DFT results

KBiTi2O6 in R3
functional: r2SCAN
mass per unit volume: 5.90 g/cm³
atomisation energy per atom: 5.60 eV atom⁻¹
experimental value: K0.5Bi0.5TiO3 (alloy, tetragonal, P4mm): density 5.77 g/cm³ (ceramic, 298 K, X-ray density, powder XRD Rietveld)

La2Cu11Zn6 in R-3m
functional: r2SCAN
mass per unit volume: 8.07 g/cm³
E_compound − E_competing phases: 29 meV atom⁻¹
atomisation energy per atom: 3.30 eV atom⁻¹
density of states at the Fermi energy: 0.50 per eV per atom

Ru2CuAl3 in P4/mmm
functional: LDA
mass per unit volume: 7.51 g/cm³
density of states at the Fermi energy: 0.32 per eV per atom

orthorhombic Pd2Se3 in #59
functional: r2SCAN+rVV10
mass per unit volume: 6.38 g/cm³
E_compound − E_competing phases: 74 meV atom⁻¹
atomisation energy per atom: 3.67 eV atom⁻¹
density of states at the Fermi energy: 0.13 per eV per atom

TaFeP in Pnma
functional: PBEsol
mass per unit volume: 12.02 g/cm³
density of states at the Fermi energy: 0.25 per eV per atom

rhombohedral RbYS2 in #166
functional: PBEsol
mass per unit volume: 3.752 g/cm³
⟨dNN⟩: 2.876 Å
lattice parameter a: 4.017 Å
c-axis lattice parameter: 22.66 Å
mean distance d_avg of the 6 nearest atoms from the Rb site: 3.275 Å
experimental value: a = 4.044, c = 22.827 Å (302 K, diffraction)

TlCuTa2Se4 in R3m
functional: r2SCAN
mass per unit volume: 9.28 g/cm³
atomisation energy per atom: 4.69 eV atom⁻¹
density of states at the Fermi energy: 0.26 per eV per atom

tetragonal CeYb4O5 in #87
functional: r2SCAN+U
mass per unit volume: 10.74 g/cm³
E_compound − E_competing phases: 23 meV atom⁻¹
density of states at the Fermi energy: 0.24 per eV per atom

scheelite-type EuMoO4
functional: r2SCAN
mass per unit volume: 6.22 g/cm³
E_compound − E_competing phases: -124 meV atom⁻¹
atomisation energy per atom: 5.97 eV atom⁻¹
density of states at the Fermi energy: 0.23 per eV per atom

NaFe2O4 in P-1
functional: r2SCAN+U
mass per unit volume: 3.94 g/cm³

YInS2 in R-3m
functional: PBE
mass per unit volume: 4.28 g/cm³
E_compound − E_competing phases: 27 meV atom⁻¹
atomisation energy per atom: 4.59 eV atom⁻¹

orthorhombic TiVB2 in #38
functional: r2SCAN
mass per unit volume: 5.14 g/cm³
E_compound − E_competing phases: 17 meV atom⁻¹
atomisation energy per atom: 6.33 eV atom⁻¹
density of states at the Fermi energy: 0.47 per eV per atom